Calculated properties

When LaBi2 (Cmcm) is calculated with r2SCAN+rVV10, the calculated band gap with spin-orbit coupling is 0.00 eV.
We ran PBEsol on Ag2CuIn (Pmm2) and found that its density of states within about 0.2 eV of the Fermi level is 0.289 states/eV per atom, its mean Fermi velocity is 11.27 10⁵ m/s, its Drude plasma energy (mean over directions) is 8.517 eV and its resistivity times mean free path, ρλ (mean over directions) is 8.619 10⁻¹⁶ Ω m².
We ran r2SCAN+rVV10 on ordered MgBr0.5I1.5 (Pm) and found that its calculated smallest direct gap is 4.165 eV.
When distrontium stannate (Sr2SnO4) (Cmce) is calculated with GW (G₀W₀@r2SCAN), the calculated least direct gap is 5.36 eV, the quasiparticle weight at valence top is 0.77, the quasiparticle weight at conduction bottom is 0.84, the calculated band gap with spin-orbit coupling is 5.25 eV and the calculated least direct gap with spin-orbit coupling is 5.36 eV. In experiments on Sr2SnO4 (Cmce), the optical gap is 4.6 eV (roughly, at an unstated temperature, by optical absorption).
We ran HSE06 on ordered Ba0.5Sr0.5ZrO3 (I4mm) and found that its net magnetic moment is 0.00 μB per atom.
We ran r2SCAN+rVV10 on B-terminated rhenium diboride (0001) covered by aluminum(111) and found that its work of separation is 2.08 J/m², its work of adhesion (at most twice the metal's surface energy) is 2.06 J/m² and its spacing is 1.71 Å.
We ran r²SCAN on SrNi2P2 (I4/mmm) and found that its states at the Fermi level per eV per atom of its element (Sr 4d) is 0.37, its states at the Fermi level per eV per atom of its element (Ni 3d) is 0.68 and its states at the Fermi level per eV per atom of its element (P 3p) is 0.49.
We ran r2SCAN+rVV10 on Y6CoBr10 (P-1) and found that its bulk over shear modulus is 1.56, its longitudinal sound speed is 3.12 km/s, its transverse sound speed is 1.83 km/s, its mean sound speed is 2.03 km/s, its Debye temperature is 194 K and its minimum lattice thermal conductivity is 0.39 W/(m K).
We ran HSE06 with spin–orbit coupling on holes in Ag2GaBO4 (I-4) and found that its Seebeck coefficient at 300 K (doping 1e+18 per cm³) is 785 μV/K, its Seebeck coefficient at 300 K (doping 1e+19 per cm³) is 587 μV/K, its Seebeck coefficient at 300 K (doping 1e+20 per cm³) is 390 μV/K and its Seebeck coefficient at 300 K (doping 1e+21 per cm³) is 202 μV/K.
We ran r²SCAN on HfMoGe (Pnma) and found that its nearest neighbours (Mo–Ge) is 2.56 Å and its nearest neighbours (Hf–Ge) is 2.75 Å.
We ran r2SCAN+rVV10 on a (31-2)-oriented surface of NaCa2Y2AsS4 (C2/m) and found that its surface ionization energy is 4.62 eV.
When Hg2InCl (Cmcm) is calculated with r2SCAN+rVV10, the unscreened plasma energy of free electrons is 3.15 eV, the least unscreened plasma energy over polarisations is 0.99 eV, the lowest plasmon is 1.10 eV, the width of clear window above plasmon is 0.41 eV, the sunlight absorbed by an opaque piece is 53 % and the daylight through a 10 nm film is 16 %.
When GaF2 (C2/c) is calculated with r2SCAN shifted to the HSE06 gap, the onset of direct absorption at 1 per μm is 4.50 eV, the calculated onset above band gap is 0.83 eV, the onset of direct absorption at 10 per μm is 5.03 eV, the direct absorption at 589 nm is 0.00 per μm and the efficiency of an ideal solar cell 0.5 μm thick by direct absorption is 0.0 %.
We ran r²SCAN on MnP-type PdSi (Pnma) (at 300 K) and found that its frequency below which heat is carried (50%) is 63 cm-1 and its frequency below which heat is carried (90%) is 149 cm-1.
We ran LDA+U on Ba2PbMnO6 (P-3m1) (parallel (FM) spin order) and found that its volume is 15.4 Å³ per atom.
When Cs3Rb2NpF9 (P-3m1) is calculated with r2SCAN+U, the calculated band gap is 2.96 eV.
We ran r²SCAN on C15 TaCr2 and found that its mean on site force constant (Ta) is 201 N/m and its mean on site force constant (Cr) is 203 N/m.
We ran r²SCAN on KNaCmNbO5 (P4/nmm) and found that its nearest neighbours (Nb–O) is 1.84 Å, its nearest neighbours (Na–O) is 2.27 Å, its nearest neighbours (Cm–O) is 2.47 Å and its nearest neighbours (K–O) is 2.87 Å.
When YWN3 (R3c) is calculated with r2SCAN shifted to the HSE06 gap, the calculated onset above band gap is 0.09 eV, the onset of direct absorption at 10 per μm is 2.88 eV, the direct absorption at 589 nm is 0.00 per μm and the efficiency of an ideal solar cell 0.5 μm thick by direct absorption is 10.0 %.
When Tl2BaTe2 (P-3m1) (temperature: 300) is calculated with r2SCAN+rVV10, the lattice thermal conductivity along c at 300 K by the Boltzmann equation in r2SCAN is 0.64 W/(m K).
When ordered Hf0.5Ti0.5Cu (Pmmn) is calculated with r²SCAN, the formation energy is -0.11 eV per atom.
We ran r²SCAN on LaMnIrGe2 (I-4m2) and found that its mean Bader basin volume (La) is 21.2 Å³, its mean Bader basin volume (Mn) is 12.6 Å³, its mean Bader basin volume (Ir) is 23.0 Å³ and its mean Bader basin volume (Ge) is 18.7 Å³.
We ran HSE06 on the (0001) surface of Fe2ScF9 (P-3m1) (ending in half a plane of F over Fe, from the bulk band edges) and found that its surface electron affinity is 6.62 eV.
When Na4Br3F (Pm-3m) is calculated with r²SCAN, the formation energy is -2.02 eV per atom.